DFT results

CeOCl2 (P6_3/mmc, hexagonal) was studied in HSE06+D3, where its theoretical energy gap equals 2.58 eV.

Within DFT (r2SCAN), Sc2ZrAg (P4/mmm, tetragonal) is found to have a theoretical energy gap of 0.00 eV.

Si7C9 (P3m1, trigonal) was studied in hybrid DFT (HSE06), where its theoretical energy gap equals 2.71 eV.

H4SnNCl3 (R3, rhombohedral) (3 GPa) was studied in HSE06+D3, where its theoretical energy gap equals 1.42 eV.

Within B1WC, α-hexalithium uranate is found to have a theoretical energy gap of 3.97 eV.

Within DFT (PBEsol), potassium hexachloroniobate(IV) (K2NbCl6) (P-3m1, trigonal) is found to have a theoretical energy gap of 0.00 eV.

Within r2SCANh, sphalerite zinc telluride is found to have a theoretical energy gap of 2.34 eV. When it is measured, the band gap is 2.39 eV (2 K).

C17H15NO4 (P1, triclinic) (4.5 GPa) was studied in rVV10 (remark: doubtful: the cell isn't fully relaxed), where its theoretical energy gap equals 1.97 eV.